Crystal & Symmetry & System & Theory & Remark & Result & measured \\
\hline
rhombohedral ScBi$_{3}$O$_{6}$ & No. 148 & Sc interstitial, at the chemical potential limit most favorable to the defect & r2SCAN with HSE06 band edges & further charges may be stable & formation energy with Fermi level at valence band top (charge +3) -2.70 eV; formation energy with Fermi level at valence band top (charge +2) -0.25 eV; formation energy with Fermi level at valence band top (charge +1) 1.70 eV & - \\
orthorhombic Hf$_{5}$Sc$_{5}$Si$_{6}$ & No. 38 & - & r2SCAN+rVV10 & - & elongation of the equilibrium shape 1.03; flatness of the equilibrium shape 1.073; mean surface energy of the equilibrium shape 1.98 J/m²; formation energy of a 5 nm particle -0.485 eV per atom; sphericity of the equilibrium shape 0.95 & - \\
hexagonal AlNb$_{3}$B$_{8}$ & No. 191 & - & DFT-r2SCAN & - & field gradient Vzz (Al) 0.80 ×10²¹ V/m²; field gradient's asymmetry (Al) 0.00; quadrupole coupling size (Al) 2.84 MHz; highest NQR line (Al) 0.853 MHz & - \\
rhombohedral Fe$_{3}$VZr$_{2}$ & No. 166 & (10$\bar{1}$1) facet, VFe$_{2}$-terminated, with Zr beneath & DFT-r2SCAN & - & work function 4.59 eV & - \\
orthorhombic rubidium ruthenate & No. 62 & (001) facet, Rb-terminated, with 2 O beneath & DFT-r2SCAN & - & outer atoms move out from slab middle (Rb) -0.17 Å & - \\
orthorhombic In$_{5}$Ca$_{6}$Ge & No. 65 & - & DFT-r2SCAN & - & permittivity at 633 nm (ε1) -10; permittivity at 633 nm (ε2) 12 & - \\
orthorhombic IrBiS & No. 29 & - & DFT-HSE06 & - & calculated least direct gap 1.69 eV; calculated band gap with spin-orbit coupling 1.20 eV; calculated least direct gap with spin-orbit coupling 1.58 eV & - \\
tetragonal NiFe$_{4}$Sb$_{4}$ & No. 87 & - & a learned potential, on slabs that it relaxed and DFT didn't & - & mean surface energy of the equilibrium shape, from slabs that a learned potential relaxed and DFT didn't 0.85 J/m²; share of the equilibrium shape on its main form of face, from slabs that a learned potential relaxed and DFT didn't 59 %; flatness of the equilibrium shape, from slabs that a learned potential relaxed and DFT didn't 1; elongation of the equilibrium shape, from slabs that a learned potential relaxed and DFT didn't 1.87; sphericity of the equilibrium shape, from slabs that a learned potential relaxed and DFT didn't 0.87 & - \\
wulfenite (lead molybdate) & - & 12 GPa & DFT-r2SCAN & - & lowest optical phonon at the zone centre (negative if imaginary) 64.07 cm⁻¹; mean lattice thermal conductivity at 300 K 3.006 W/(m K); lattice thermal conductivity across the c axis at 300 K 3.222 W/(m K); lattice thermal conductivity along the c axis at 300 K 2.573 W/(m K); mean lattice thermal conductivity at 300 K with a single isotope of each element 3.014 W/(m K) & PbMoO4 (I41/a) at ambient pressure: thermal conductivity 1.5 W/(m K) (295 K, quoted from Pinnow et al.), thermal conductivity 1.5 W/(m K) (along c); PbMoO4 (scheelite, I41/a) at ambient pressure: thermal conductivity 1.5 W/(m K) (single crystal, 298 K) \\
trigonal AlCo$_{2}$Ge$_{2}$ & No. 164 & -2% isotropic strain within the (0001) plane & vdW-DF2 & - & volume 14.6 Å³ per atom & - \\
Sc2FeAl & P4/mmm & - & DFT-r2SCAN & - & magnetic moment 0.00 μB per atom & - \\
orthorhombic PtPdSi$_{2}$ & No. 31 & - & DFT-r2SCAN & - & density 9.951 g/cm³; mean distance to the nearest neighbour 2.422 Å; lattice constant a 3.562 Å; lattice constant b 5.575 Å; lattice constant c 6.011 Å; mean distance from Pt to its 10 nearest neighbours 2.667 Å & - \\
trigonal GeSeO & No. 144 & - & DFT-PBEsol & - & calculated smallest direct gap 1.852 eV & - \\
tetragonal Au$_{2}$AgO$_{4}$ & No. 88 & at a temperature of 300 K & DFT-r2SCAN & - & frequency below which heat is carried (50%) 51 cm-1; frequency below which heat is carried (90%) 129 cm-1 & - \\
schaurteite (Ca$_{3}$Ge(SO$_{4}$)$_{2}$(OH)$_{6}$·3H$_{2}$O) & - & - & r2SCAN shifted to the HSE06 gap & - & refractive index at 589 nm (across c) 1.59; refractive index at 589 nm (along c) 1.61 & Ca3Ge(SO4)2(OH)6(H2O)3 (schaurteite, P-62c): refractive index 1.569 (at 589 nm, in the basal plane), refractive index 1.581 (at 589 nm, along c) \\
rhombohedral ScInF₆ & #148 & - & r2SCAN, at 300 K with vibrations & - & volume at 300 K with vibrations by r2SCAN 15.94 Å³ per atom & - \\
tetragonal AlAgMg$_{2}$Ba & No. 107 & - & vdW-DF & doubtful: it relaxed to a cell whose proportions differ from the given one's by over 8% & volume 28.4 Å³ per atom & - \\
V6CoGe & Pm-3 & - & DFT-r2SCAN & - & elastic constant (C11) 344 GPa; elastic constant (C12) 123 GPa; elastic constant (C44) 87.2 GPa & - \\
rhombohedral Ga$_{3}$GdO$_{6}$ & No. 146 & +1.2% strain applied along the [0001] axis & DFT-PBEsol & - & lattice constant a 5.200 Å; lattice constant c 13.84 Å; density 7.109 g/cm³; mean distance to the nearest neighbour 1.972 Å; shortest distance from O to its first shell of neighbours 1.925 Å; longest distance from O to its first shell of neighbours 2.199 Å & - \\
melt-quenched amorphous Si$_{0.75}$Ca$_{0.25}$O$_{x}$N$_{y}$ (N/(N+O) = 0.18) & - & - & r2SCAN+rVV10 & a learned potential made the glass; this method failed its lab check; its conductivities tend to be low & Allen-Feldman thermal conductivity (100 K) 0.436 W/(m K); Allen-Feldman thermal conductivity (150 K) 0.609 W/(m K); Allen-Feldman thermal conductivity (200 K) 0.729 W/(m K); Allen-Feldman thermal conductivity (250 K) 0.815 W/(m K); Allen-Feldman thermal conductivity (400 K) 0.967 W/(m K); Allen-Feldman thermal conductivity (500 K) 1.02 W/(m K) & - \\
tetragonal Ga$_{5}$Cu$_{2}$Ti & No. 139 & +0.5% isotropic strain within the (001) plane & PET-OMAD-S (machine-learned potential) & - & energy relative to the unstrained cell 0.249 meV/atom; mean in-plane stress, positive in tension 0.560 GPa & - \\
trigonal VHfSe$_{4}$ & No. 164 & - & DFT-PBEsol & doubtful: it includes the strain energy of another functional's geometry & formation energy -0.95 eV per atom & - \\
orthorhombic Ga$_{4}$NiV$_{3}$ & No. 31 & - & DFT-r2SCAN & - & volume 13.9 Å³ per atom & - \\
cubic LiBaIrH₆ & #216 & - & revTPSS & - & volume 12.3 Å³ per atom & - \\